Calculated properties

Within DFT (r2SCAN), Cd5Rh2 [Pbam] is found to have an elastic stiffness C11 of 157 GPa, an elastic stiffness C12 of 74.9 GPa, an elastic stiffness C13 of 74.5 GPa, an elastic stiffness C22 of 161 GPa, an elastic stiffness C23 of 87.3 GPa and an elastic stiffness C33 of 149 GPa. Within r²SCAN+rVV10 and r²SCAN, Sr2Sb2O2Te3 [C2/m] is found to have a vibrational frequency with the highest IR intensity of 52 cm-1, an intensity of the strongest infrared line of 1978 km/mol, a ΣI_IR of 6559 km/mol and a max. polar LO freq. of 592 cm-1. La on Ca's site next to interstitial H in CaF2 [Fm-3m] was studied in DFT (r2SCAN), where its binding energy ((La_Ca-H_i)^0 formed from La_Ca^+ + H_i^-, positive if bound) equals 1.02 eV. Li3PTe4 [I-43m] was studied in hybrid DFT (HSE06) (remark: doubtful: it includes the strain energy of another functional's geometry), where its E_form equals -0.52 eV/atom. The (010) surface of La3Cu [Cmcm] (ending in La over 2 La) was studied in DFT (r2SCAN), where its direction-averaged surface stress (tensile positive) equals 0.2 N/m. PdSe2 monolayer on a NiAl(110) electrode was studied in r²SCAN+rVV10 with HSE06 band edges (remark: the sheet didn't stay whole; this method failed a lab check: a barrier's change between two contacts, against spectra), where its Schottky barrier to the conduction band equals 1.004 eV and its Schottky barrier to the valence band equals 1.241 eV. TiAl2Cl8 [C2/c] was studied in r²SCAN+U+rVV10, where its net magnetic moment μ equals 0.00 μ_B/atom. Within DFT (r2SCAN), Cu2Ca3Si4O14 [C2/c] is found to have an energy above the convex hull of 49 meV/atom, a cohesive energy of the solid of 5.77 eV/atom and a calculated density of 3.59 g/cm3. In3AlP4 [R3m] was studied in hybrid DFT (HSE06), where its theoretical smallest direct gap equals 1.825 eV. Experiment gives In3AlP4 (alloy, P63mc) a band gap of 2.05 eV (nanostructure, 300 K, cathodoluminescence). Within r²SCAN+rVV10 with HSE06 band edges, cubic SrSe(100) with a rhombohedral RbNdO2(0001) overlayer (remark: 4f levels left out) is found to have a valence band offset (RbNdO2 relative to SrSe) of 2.14 eV and a conduction band offset (RbNdO2 relative to SrSe) of 3.99 eV. Within r²SCAN+D3(BJ), NbSeS [P-3m1] (P-3m1 order with 25% unlike pairs) is found to have a lattice constant a of 3.426 Å, a lattice parameter c of 12.16 Å, a calculated density of 5.482 g/cm3 and an average nearest-neighbor distance of 2.514 Å. Pt_Ti at the C49-TiSi2(010)/Si0.5Ge0.5(001) interface (1.62×10¹⁴ per cm²) was studied in hybrid DFT (HSE06) (remark: another sort of site lies lower; an idealized interface; the same calculation in r2SCAN failed its lab check), where its electron injection barrier at the contact equals 0.75 eV and its Φ_Bp equals 0.18 eV.